DFT results

C13H9NO3 in P-1 was studied in r²SCAN+rVV10, where its electron band mass equals 24.00 mₑ.
IrSb2 in P21/c (at 300 K) was studied in DFT-r2SCAN, where its frequency ω at which the normalized cumulative κL of 100 nm grains reaches 50% equals 78 cm⁻¹ and its frequency ω at which the normalized cumulative κL of 100 nm grains reaches 90% equals 141 cm⁻¹.
Experimentally, unstrained TiO2 (P42/mnm) has a volume of 10.41 Å³/atom (diffraction). Within DFT-PBEsol, titanium dioxide(B) in C2/m (-1% axial strain in the [100] direction) is found to have an atomic volume of 11.8 Å^3/atom.
Within DFT-r2SCAN, SrMgPd in P4/nmm is found to have a real part of the dielectric function at 633 nm of -9.8 and an imaginary part of the dielectric function at 633 nm of 8.9.
FeGaSbO6 in C2/c was studied in r²SCAN+U, where its mean force-constant self-term for Fe equals 184 N/m, its mean force-constant self-term for Ga equals 261 N/m, its mean force-constant self-term for Sb equals 525 N/m and its mean force-constant self-term for O equals 215 N/m.
Within DFT-r2SCAN, Nb4GeC2 in Cmcm is found to have a real part of the dielectric function at 633 nm of -0.68 and an imaginary part of the dielectric function at 633 nm of 26.
Be3Hg3S4Se2 in P3m1 was studied in vdW-DF3-opt2, where its atomic volume equals 20.4 Å^3/atom.
An isolated sheet of ZrICl in C2/m (1L nanosheet) was studied in r²SCAN+D3(BJ), where its conduction band minimum below the vacuum level equals 3.52 eV.